Computed values

Zn4TeS3 (P-43m); GGA-PBEsol; linear CTE α_avg (300 K): 7.381 ×10⁻⁶ K⁻¹; Grüneisen parameter at 300 K: 0.853; Cp (300 K): 185.28 J/(mol K); S(298.15 K): 260.88 J/(mol K)
AlB2-type ZrB2; LDA; lowest zone-centre optic mode frequency (negative when imaginary): 467.5 cm⁻¹; linear CTE α_avg (300 K): 4.506 ×10⁻⁶ K⁻¹; basal-plane linear expansion coefficient α_⊥ at 300 K: 3.896 ×10⁻⁶ K⁻¹; c-axis coefficient of thermal expansion (CTE) at 300 K: 5.726 ×10⁻⁶ K⁻¹; Grüneisen parameter at 300 K: 1.327; Cp (300 K): 47.70 J/(mol K) [observed: linear thermal expansion coefficient 5.9 10⁻⁶/K (AlB2 type (C32), ceramic), linear thermal expansion coefficient 6.8 10⁻⁶/K (hexagonal, in the basal plane, 298 to 1273 K), linear thermal expansion coefficient 5.9 10⁻⁶/K (hexagonal, along c, 298 to 1273 K), heat capacity 48.2 J/(mol K) (C32, 298 K)]
AlGaP2 (P-4m2); PET-OMAD-S (machine-learned potential); linear CTE α_avg (300 K): 3.792 ×10⁻⁶ K⁻¹; Grüneisen parameter at 300 K: 0.526; Cp (300 K): 85.48 J/(mol K); S(298.15 K): 97.20 J/(mol K)
Zr5Sn4 (P63/mcm); a learned potential, quasi-harmonic to first order, at constant pressure, on a structure that the potential relaxed and DFT didn't; MLIP-predicted specific heat at constant pressure at 300 K: 217.8 J/(mol K)
Sc3ZnO (Pm-3m); PBEsol, harmonic; PBEsol first phonon gap edge ratio (upper/lower, 1 if gapless): 1.18; harmonic ZPVE at the GGA-PBEsol level: 45.2 meV atom⁻¹; PBEsol vibrational entropy S_vib at 298 K: 132.0 J/(mol K); PBEsol harmonic phonon heat capacity C_V at 298 K: 109.0 J/(mol K)
HfTi3C4 (Pm-3m); PET-OMAD-S (machine-learned potential); linear CTE α_avg (300 K): 7.021 ×10⁻⁶ K⁻¹; Grüneisen parameter at 300 K: 1.621; Cp (300 K): 147.12 J/(mol K); S(298.15 K): 123.52 J/(mol K)
cubic SrCl2; GGA-PBEsol; lowest zone-centre optic mode frequency (negative when imaginary): 141.1 cm⁻¹; linear CTE α_avg (300 K): 23.00 ×10⁻⁶ K⁻¹; Grüneisen parameter at 300 K: 1.823; Cp (300 K): 74.73 J/(mol K); S(298.15 K): 114.21 J/(mol K) [observed: linear thermal expansion coefficient 24.2 10⁻⁶/K (300 K, cast, smoothed values, fused quartz push-rod dilatometry), heat capacity 75.6 J/(mol K) (298.15 K, evaluated compilation), standard entropy 115 J/(mol K) (298.15 K, evaluated compilation)]
rock-salt HfC (Fm-3m); GGA-PBEsol; linear CTE α_avg (300 K): 5.346 ×10⁻⁶ K⁻¹; Grüneisen parameter at 300 K: 1.603; Cp (300 K): 37.90 J/(mol K); S(298.15 K): 38.84 J/(mol K) [observed: linear thermal expansion coefficient 6.6 10⁻⁶/K (B1 (NaCl), MC_x), heat capacity 37.4 J/(mol K) (B1), standard entropy 39.5 J/(mol K) (cubic, 298 K)]
CsCl-type LaTl (Pm-3m); r²SCAN, harmonic, at constant volume; r²SCAN-calculated harmonic lattice heat capacity C_v at 298 K: 49.4 J/(mol K)
chalcopyrite AgGaTe2, element: Ag; a learned potential, harmonic, on a structure that the potential relaxed and DFT didn't; MLIP ratio of the top to the bottom of the first phonon gap (1 if gapless): 1.31; ZPE (MLIP): 22.3 meV atom⁻¹; S_vib (298 K, MLIP): 175.6 J/(mol K); MLIP-predicted mean silver phonon frequency: 84 cm⁻¹; √⟨u²⟩ per Cartesian direction for Ag at T = 298 K (machine-learned force field): 0.167 Å [observed: standard entropy 186.8 J/(mol K) (298 K, EMF)]
hexagonal Li3Sb (P63/mmc); GGA-PBEsol; S(298.15 K): 111.04 J/(mol K)
defect chalcopyrite ZnAl2Se4; GGA-PBEsol; lowest zone-centre optic mode frequency (negative when imaginary): 79.68 cm⁻¹; linear CTE α_avg (300 K): 7.646 ×10⁻⁶ K⁻¹; Grüneisen parameter at 300 K: 0.610; Cp (300 K): 160.37 J/(mol K); S(298.15 K): 231.21 J/(mol K)